Simulation summary

UNiGe (Pnma, #62) | DFT-r2SCAN | total magnetic moment per atom 0.00 μB/atom
PtCo5Al6 (Cmmm, #65), at 4 GPa | SOGGA | total magnetic moment per atom 0.11 μB/atom
Cr2MnB2 (P4/mbm, #127) | DFT-r2SCAN | total magnetic moment per atom 0.00 μB/atom
LaAu3Zn5 (P63/m, #176) | DFT-r2SCAN | total magnetic moment per atom 0.00 μB/atom
Hf9W4B (P63/mmc) | DFT-r2SCAN | total magnetic moment per atom 0.00 μB/atom
MgZr3O (Cmcm) | DFT-r2SCAN | total magnetic moment per atom 0.00 μB/atom
Mo2Cr4Ga3C3 (C2/c, #15) | DFT-r2SCAN | total magnetic moment per atom 0.00 μB/atom
C-type Pu2O3 | DFT-r2SCAN | total magnetic moment per atom 2.00 μB/atom
Ba2ScAg3Sb4 (P-4m2, #115) | r2SCAN+rVV10 | total magnetic moment per atom 0.04 μB/atom
Hf2MnRu (Fm-3m, #225) | DFT-r2SCAN | total magnetic moment per atom 0.29 μB/atom
M'-GdTaO4 | M06-SX | total magnetic moment per atom 1.17 μB/atom; vs experiment: GdTaO4 (C2/c): saturation moment per atom = 1.147 μB (powder, saturating magnetisation at 2 K and 9 T)
Mg6Cu2In (Immm) | DFT-r2SCAN | total magnetic moment per atom 0.00 μB/atom
Cu2ZnSiS4 (Pmn21) | r2SCAN+rVV10 | total magnetic moment per atom 0.00 μB/atom
LiYb2F7 (Cmm2) | DFT-r2SCAN | total magnetic moment per atom 0.00 μB/atom
Mn5FeNi4 (P4/m) | DFT-PBEsol | total magnetic moment per atom 2.11 μB/atom
TiNb3Co8 (P3m1) | DFT-PBEsol | total magnetic moment per atom 0.27 μB/atom
Ca5Ru2N6 (C2/c, #15) | DFT-r2SCAN | total magnetic moment per atom 0.00 μB/atom
Y4HgS2 (Cmcm) | DFT-r2SCAN | total magnetic moment per atom 0.00 μB/atom
CsCoCl3 (P63/mmc) | SCAN | total magnetic moment per atom 0.60 μB/atom
Co3Cu5 (R-3m, #166), (11-20)-oriented surface, thickness t = 4.9 Å | DFT-PBEsol | total magnetic moment per atom 0.64 μB/atom
Li8FeO6 (P-1, #2) | r2SCAN+U | total magnetic moment per atom 0.00 μB/atom
YFe10Si2 (C2/m, #12) | DFT-r2SCAN | total magnetic moment per atom 1.86 μB/atom; vs experiment: YFe10Si2 (ThMn12 type, I4/mmm): saturation moment per atom = 1.082 μB (77 K)
MgMnCo2 (P4/mmm, #123), -0.75% (001) biaxial strain | r2SCAN+SOC | total magnetic moment per atom 1.02 μB/atom
RbNaCoMnSe3 (C2/c, #15) | DFT-r2SCAN (remark: the magnetic order is undecided) | total magnetic moment per atom 0.29 μB/atom
CoNi (P4/nmm, #129) | DFT (LDA) | total magnetic moment per atom 1.09 μB/atom; vs experiment: CoNi (alloy, Fm-3m): saturation moment per atom = 1.235 μB (magnetic induction)
PbCrF6 (R-3m, #166), lattice parameters set to PbRhF6 values | BEEF-vdW | total magnetic moment per atom 0.25 μB/atom
Cu2MoBr6 (R-3), -1.2% biaxial strain in the (0001) plane | PBEsol+SOC | total magnetic moment per atom 0.22 μB/atom
NbVS4 (Pm, #6) | r2SCAN+rVV10 | total magnetic moment per atom 0.00 μB/atom
Hf2TiCrN4 (Imma, #74), Imma site ordering, fraction of unlike pairs = 62% | DFT-r2SCAN | total magnetic moment per atom 0.27 μB/atom
Co5Si (Pmmn) | DFT-r2SCAN | total magnetic moment per atom 1.37 μB/atom
Be8BPO6N4 (P21) | r2SCAN+rVV10 | total magnetic moment per atom 0.00 μB/atom
Ni2CuSi4 (R-3m, #166) | DFT-r2SCAN | total magnetic moment per atom 0.00 μB/atom